Calculated properties

| crystal | space group | system | experiment | method | remark | result |
|---|---|---|---|---|---|---|
| Cs2BiCl6 | #164 | - | - | DFT (r2SCAN) | - | theoretical density 3.88 g/cm³; E_hull (compound itself excluded from the hull) 31 meV per atom; cohesive energy of the solid 2.86 eV/atom; density of states at the Fermi level 0.49 per eV per atom |
| LuUC2 | #166 | - | - | DFT (PBEsol) | - | formation energy per atom -0.30 eV/atom |
| rock-salt CdSe | - | - | - | TPSS | doubtful | DOS near EF (about ±0.2 eV) 0.125 states/eV per atom |
| NaSbP2Se6 | #4 | - | - | DFT (r2SCAN) | - | total (electronic + ionic) dielectric constant 15.6 |
| half-Heusler ScPtSb | #216 | - | - | DFT (PBEsol) | - | V/N 21.0 Å³/atom |
| 2H-WSe2 | - | biaxially strained by +1.2% in the (0001) plane | unstrained WSe2 (P63/mmc): volume 20.26 Å³/atom (diffraction) | DFT-LDA | - | V/N 20.0 Å³/atom |
| LiAg2AuTe2 | #98 | - | - | r2SCAN+rVV10 | - | net magnetic moment μ 0.00 μB/atom |
| delafossite CuGaO2 | #166 | - | density 6.034 g/cm³ (X-ray) | DFT (r2SCAN) | - | theoretical density 6.30 g/cm³; E_hull (compound itself excluded from the hull) -16 meV per atom; cohesive energy of the solid 4.61 eV/atom |
| Ti3O4 | #139 | - | - | DFT (PBE) | - | net magnetic moment μ 0.00 μB/atom |
| Ba2AuScO4 | #123 | - | - | DFT (r2SCAN) | - | theoretical density 6.79 g/cm³ |
| AlB2-type YB2 | #191 | - | resistivity 39 μΩ cm (300 K) | DFT (r2SCAN) | - | room-temperature resistivity 14.6 μΩ cm |
| TaVO5 | #6 | - | - | DFT-LDA | - | unit cell dimension a 3.740 Å; unit cell dimension b 3.604 Å; c 6.292 Å; theoretical density 6.209 g/cm³; average nearest-neighbour interatomic distance 1.814 Å; angle between the a and c axes of the conventional cell 100.5 deg |
| PtSi | #198 | - | - | PET-MAD-S 1.6 (machine-learned potential) | without LO-TO splitting | ω_max(Γ) 294 1/cm |
| hexagonal diamond Sn(0001) surface | - | H-capped slab of thickness 11.3 Å | - | DFT (PBEsol) | - | vacuum work function 4.46 eV |
| ZrNiB2 | Pnma | - | - | DFT (r2SCAN) | - | V/N 10.4 Å³/atom |
| magnesium-doped 4H-SiC with a doping concentration of 10^19.3 cm⁻³, grown at 1800 °C, an anion share of 1 and a hydrogen pressure of 10^−1 bar | - | - | - | VASP (PBEsol) | hydrogen from H2 or its compound with the anion, whichever gives it the lower chemical potential | acceptor level EA 0.303 eV; thermodynamic supersaturation 1.45 eV |
| K8TeSe3 | Pm-3m | - | - | PBEsol+D3(BJ) | - | arithmetic mean of the Voigt and Reuss shear moduli 8.74 GPa; Hill-averaged Young's modulus 23.17 GPa; highest phonon frequency at q = 0 for the cell used in the calculation 170.8 1/cm; energy relative to the composition-weighted average of K2Te and K2Se in their Fm-3m forms 6.956 meV per atom; Poisson's ratio (Voigt–Reuss–Hill average) 0.326; speed of sound (longitudinal, polycrystalline) 3.603 km s⁻¹ |
| TiC | #225 | at the lattice parameters of ZrC | - | DFT (PBEsol) | - | DOS near EF (about ±0.2 eV) 0.186 states/eV per atom; ⟨vF⟩ 5.167 10⁵ m/s |
| ThNiCuGe2(001) surface | #129 | - | - | RPBE | - | H adsorption energy (RPBE) -0.51 eV; CH3 adsorption energy (RPBE) 0.27 eV; energy of adsorption of H minus that of CH3 using the Hammer–Hansen–Nørskov revised PBE (RPBE) functional -0.79 eV |
| Rb2Na3(CN2)2(N3) | #69 | - | - | DFT (r2SCAN) | - | V/N 15.0 Å³/atom |
| LiCuMnS2 | #43 | - | - | DFT (r2SCAN) | - | energy of the lowest non-ferromagnetic order relative to the ferromagnetic state -124 meV per magnetic atom |
| face-centered cubic Ba | - | - | Ba (Im-3m): resistivity 34 μΩ cm (298 K) | DFT (PBEsol) | - | room-temperature resistivity 49.1 μΩ cm |
| NaCa2Fe2O5 | #5 | - | - | r2SCAN+U | - | computed direct band gap 1.72 eV |
| K4HfS4 | #114 | - | - | r2SCAN+rVV10 | - | net magnetic moment μ 0.00 μB/atom |
| TlNO3 | Pnma | - | - | r2SCAN+rVV10 | - | compression modulus 24 GPa |
| ThSnF8 | #100 | - | - | r2SCAN+rVV10 | - | theoretical density 5.59 g/cm³; E_hull (compound itself excluded from the hull) 55 meV per atom; cohesive energy of the solid 5.20 eV/atom |
| Li2ZrF6 | #15 | - | - | DFT (r2SCAN) | - | net magnetic moment μ 0.00 μB/atom |
| monoclinic BiCrO3 | - | - | density 8.715 g/cm³ (perovskite, from unit-cell volume) | DFT (r2SCAN) | - | theoretical density 8.66 g/cm³; E_hull (compound itself excluded from the hull) 23 meV per atom; cohesive energy of the solid 4.69 eV/atom |
| PbMgSeTe | #160 | Ga substitutional on Pb (Ga_Pb), on 1 of 7 sublattice sites | - | PET-OMat-S (machine-learned potential) | - | substitution energy 0.67 eV |
| Ba3PbS4 | Pm-3m | - | - | DFT (PBEsol) | - | lowest zone-center optical phonon frequency (negative if imaginary) -110.9 1/cm |
| antifluorite Li2Se | #225 | - | - | LDA+SOC | - | reciprocal of the direction-averaged inverse hole effective mass 0.536 m_0 |
| delafossite CuAlO2 | #166 | biaxially strained by +0.5% in the (0001) plane | unstrained CuAlO2 (delafossite, R-3m): thermal conductivity 3.5 W/(m K) (298 K), thermal conductivity 3.5 W/(m K) (298 K, bulk material) | PET-OMAD-S (machine-learned potential) | - | lowest zone-center optical phonon frequency (negative if imaginary) 142.9 1/cm; lattice thermal conductivity at 300 K, averaged over x, y and z 43.90 W/(m·K); lattice contribution to the thermal conductivity normal to the c axis at 300 K 39.46 W/(m·K); lattice thermal conductivity κL along c at 300 K 52.76 W/(m·K); isotropic average of the lattice thermal conductivity tensor at 300 K in the absence of isotopic disorder 44.44 W/(m·K) |